## hexagonal Sc3CuSiSe7 in P6_3, No. 173
HSE06 results
calculated band-gap energy: 2.16 eV

## HfRhSn in P-62m, 119Sn Mössbauer spectrum
r2SCAN results
δIS (Sn, rel. to CaSnO3 or SnO2): 1.45 mm/s
ΔEQ(Sn): 0.49 mm/s
principal EFG component Vzz at the Sn site: -5.20 ×10²¹ V/m²
electric field gradient asymmetry η at the tin nucleus: 0.95

## rhombohedral Hf2Ti2Ru in R-3m, No. 166, in the unit cell of Ti2Nb2Ru
LDA results
density of states within about 0.2 eV of the Fermi energy: 0.947 states/eV per atom

## orthorhombic Sr2HfTe4 in Pbam, No. 55
DD-RSH-CAM results
calculated smallest valence-to-conduction band gap at the same k-point: 1.197 eV

## monoclinic Ba2BePaS5 in P2_1, No. 4
r2SCAN+rVV10 results
formation energy relative to the convex hull: 45 meV per atom
crystal binding energy relative to isolated atoms: 5.39 eV per atom
mass density: 4.79 g/cm3
formation energy with SOC: -1.992 eV per atom

## orthorhombic ZrCu3 in Pmmn, No. 59
r2SCAN results
ωp: 4.14 eV
RMS Fermi velocity: 4.00 ×10⁵ m/s
ρλ: 12.1 ×10⁻¹⁶ Ω m²
plasma frequency along the direction where it is lowest: 3.42 eV
Drude plasma energy (maximum over directions): 4.87 eV
ρ0λ along the best axis: 8.78 ×10⁻¹⁶ Ω m²

## monoclinic K3Ba2UO6 in C2/m, No. 12
r2SCAN+U results
formation energy relative to the convex hull: 0.0 meV per atom
mass density: 5.20 g/cm3

## monoclinic Ca3Al2As4 in C2/c, No. 15, native Al interstitial
HSE06 results
trap level Et − Ev (+2/+3): 0.72 eV
trap depth Ec − Et (+2/+3): 1.01 eV
trap level Et − Ev (+1/+2): 0.90 eV
trap depth Ec − Et (+1/+2): 0.83 eV
trap level Et − Ev (0/+1): 1.24 eV
trap depth Ec − Et (0/+1): 0.49 eV

## tetragonal YAu2 in I4/mmm, No. 139
vdW-DF3-opt2 results
formation energy: -0.92 eV per atom
lab value: formation enthalpy = -253.8 kJ/mol (high-temperature direct synthesis calorimetry)

## cubic MgTiIrAl in F-43m, No. 216, (001) biaxial strain, ε = +1.6%
HSE06 results
calculated band-gap energy: 1.54 eV

## monoclinic lithium tellurite in C2/c, No. 15, for T = 300 K
r2SCAN+rVV10 results
a-axis lattice thermal conductivity: 7.8 W/m·K
κ_lat (b axis): 7.9 W/m·K
lattice thermal conductivity κl in the c direction: 2.2 W/m·K

## (103) tetragonal YbHCl surface in P4/nmm, No. 129, outermost layer YbCl, subsurface H, from the bulk band edges
HSE06 results
surface IP: 4.03 eV

## orthorhombic HfPdAl2 in Cmcm, No. 63
r2SCAN results
principal EFG component Vzz at the Hf site: -10.0 ×10²¹ V/m²
electric field gradient asymmetry η at the hafnium nucleus: 0.42
magnitude of CQ(Hf): 816 MHz
highest zero-field quadrupole resonance frequency of the Hf nuclei: 172 MHz
principal EFG component Vzz at the Pd site: 6.54 ×10²¹ V/m²
electric field gradient asymmetry η at the palladium nucleus: 0.22

## (111) G-phase Ti6Co16Si7 surface, outermost layer 3 Si, subsurface Co, 3 Co, 3 Ti, 3 Co and CoSi4
r2SCAN results
work function Φ: 4.90 eV

## tetragonal W4Ir5Ga in P4/mmm, No. 123
r2SCAN results
shear modulus: 178 GPa
Young's modulus: 453 GPa
lateral contraction ratio ν: 0.27
mass density: 20 g/cm3
bulk modulus of elasticity: 329 GPa
Ranganathan–Ostoja-Starzewski anisotropy index: 0.50

## orthorhombic CsOsTaO6 in Imma, No. 74
r2SCAN results
site-resolved magnetic moment (Os): 0.85 μB

## tetragonal sodium thioantimonate in P-42_1c, No. 114
r2SCANh results
calculated minimum vertical gap between the valence and conduction bands: 3.15 eV

## RbLiBaF4 in Cmcm
HSE06 results
calculated band-gap energy: 8.83 eV

## orthorhombic Ba3InAlSi2 in Imm2, No. 44
r2SCAN results
barium 5d density of states at the Fermi energy per eV per barium atom: 0.55
indium 5s density of states at the Fermi energy per eV per indium atom: 0.033
indium 5p density of states at the Fermi energy per eV per indium atom: 0.27
aluminum 3p density of states at the Fermi energy per eV per aluminum atom: 0.26
silicon 3p density of states at the Fermi energy per eV per silicon atom: 0.17

## tetragonal V2Mo3Ru in I4_1/amd, No. 141
r2SCAN results
interband part of Im ε(ω) at a photon energy of 0.5 eV: 120
interband part of Im ε(ω) at a photon energy of 0.75 eV: 57
interband part of Im ε(ω) at a photon energy of 1 eV: 36
interband part of Im ε(ω) at a photon energy of 1.25 eV: 33
interband part of Im ε(ω) at a photon energy of 1.5 eV: 35
interband part of Im ε(ω) at a photon energy of 2 eV: 34

## orthorhombic La2Co5Zn5 in Pmmm, No. 47
r2SCAN results
Fermi-level density of states: 0.58 per eV per atom

## monoclinic LiYO2, for T = 300 K
r2SCAN results
a-axis lattice thermal conductivity: 7.4 W/m·K
κ_lat (b axis): 7.0 W/m·K
lattice thermal conductivity κl in the c direction: 6.3 W/m·K

## TaSi3C2Ge2 in P-4m2
HSE06 results
remark: doubtful: it includes the strain energy of another functional's geometry
formation energy: 0.18 eV per atom

## monoclinic La4RuZn2 in C2/m, No. 12
r2SCAN results
magnitude of CQ(Zn): 8.92 MHz
highest zero-field quadrupole resonance frequency of the Zn nuclei: 2.57 MHz